compound; space group; system; functional; result; experiment
Ni4N; Pm-3m; -; PBEsol+DMFT; electronic heat capacity coefficient γ 27.855 mJ/(mol K²); -
intermetallic Mo2RhAl; Pmmm; -; DFT-PBEsol; "lowest optical phonon at the zone centre (negative if imaginary) 97.27 cm⁻¹; mean linear thermal expansion coefficient at 300 K 7.127 10⁻⁶/K; mean Grüneisen parameter at 300 K 1.922; heat capacity at constant pressure at 300 K 93.80 J/(mol K); entropy at 298.15 K 113.76 J/(mol K)"; -
platinum copper silicide (PtCu4Si); C2/m; -; DFT (r2SCAN); "energy above hull 55 meV/atom; cohesive energy 4.50 eV/atom; states at Fermi level 0.33 per eV per atom; unenhanced Sommerfeld coefficient 4.68 mJ/(mol K²); density 10.75 g/cm³; formation energy with spin-orbit coupling -0.166 eV/atom"; -
intermetallic ZrRuCo4; F-43m; +2% biaxial strain in (001), no Poisson relaxation; PBEsol+DMFT; electronic heat capacity coefficient γ 80.16 mJ/(mol K²); -
ZnCu2SiSeS3; Cm; -; DFT (r2SCAN); "vibrational entropy (50 K) 26.4 J/(mol K); vibrational entropy (100 K) 78.4 J/(mol K); vibrational entropy (200 K) 169.6 J/(mol K); vibrational entropy (298 K) 236.8 J/(mol K); vibrational entropy (600 K) 368.0 J/(mol K); vibrational entropy (1000 K) 468.0 J/(mol K)"; -
HfNbMn2; I4/mmm; -; DFT (r2SCAN); "energy above hull 125 meV/atom; cohesive energy 4.83 eV/atom; states at Fermi level 0.50 per eV per atom; unenhanced Sommerfeld coefficient 4.72 mJ/(mol K²); density 9.30 g/cm³; formation energy with spin-orbit coupling -0.021 eV/atom"; -
Ta3Nb5; P4/mmm; -; PBEsol+DMFT; electronic heat capacity coefficient γ 29.648 mJ/(mol K²); -
Sr3In2Ge; Cmcm; -; DFT (r2SCAN); "energy above hull 18 meV/atom; cohesive energy 2.96 eV/atom; states at Fermi level 0.41 per eV per atom; unenhanced Sommerfeld coefficient 5.76 mJ/(mol K²); density 4.64 g/cm³"; -
Rh2P (dirhodium phosphide); Fm-3m; -; DFT (r2SCAN); "volume at 300 K 14.04 Å³/atom; density at 300 K 9.34 g/cm³; static bulk modulus 245 GPa; bulk modulus at 0 K 241 GPa; bulk modulus at 300 K 236 GPa; heat capacity at constant pressure at 300 K 68.7 J/(mol K)"; volume = 13.90 Å³/atom (diffraction), density = 9.13 g/cm³ (cubic)
intermetallic MgIr2In; Fm-3m; -; DFT-PBEsol; "lowest optical phonon at the zone centre (negative if imaginary) 128.9 cm⁻¹; mean linear thermal expansion coefficient at 300 K 9.060 10⁻⁶/K; mean Grüneisen parameter at 300 K 2.009; heat capacity at constant pressure at 300 K 95.48 J/(mol K); entropy at 298.15 K 135.80 J/(mol K)"; -
intermetallic VPd3; Pm-3m; -; PBEsol+DMFT; electronic heat capacity coefficient γ 74.44 mJ/(mol K²); -
ZrSi2-type hafnium disilicide (HfSi2); -; -; r²SCAN, harmonic, at constant volume; harmonic heat capacity at 298 K by r2SCAN 65.7 J/(mol K); heat capacity = 66.53 J/(mol K) (298.15 K)
cadmium beryllium sulfide (Cd3BeS4); P-43m; -; DFT (r2SCAN); "isochoric heat capacity (50 K) 55.2 J/(mol K); isochoric heat capacity (100 K) 102.4 J/(mol K); isochoric heat capacity (200 K) 157.6 J/(mol K); isochoric heat capacity (298 K) 177.6 J/(mol K); isochoric heat capacity (600 K) 193.6 J/(mol K); isochoric heat capacity (1000 K) 197.6 J/(mol K)"; -
magnesium ruthenium rhodium germanide (MgRuRhGe); F-43m; -; DFT (r2SCAN); "energy above hull 16 meV/atom; cohesive energy 4.78 eV/atom; states at Fermi level 0.27 per eV per atom; unenhanced Sommerfeld coefficient 2.56 mJ/(mol K²); density 9.07 g/cm³"; -
iron rhodium arsenide (Fe3RhAs8); P2/m; -; DFT (r2SCAN); "energy above hull 18 meV/atom; cohesive energy 3.76 eV/atom; states at Fermi level 0.21 per eV per atom; unenhanced Sommerfeld coefficient 6.0 mJ/(mol K²); density 7.62 g/cm³"; -
dysprosium tantalum nitride (DyTaN2); Pnma; -; r²SCAN, quasi-harmonic to first order, at constant pressure, with the electrons' part, if any; heat capacity at constant pressure at 300 K by r2SCAN 80.4 J/(mol K); -